r2SCAN+D4 run on Tl2Cu2SnS4 [Ibam] finished: atomic volume = 22.6 Å3/atom [measured: volume 22.58 Å³/atom (175 K, diffraction)]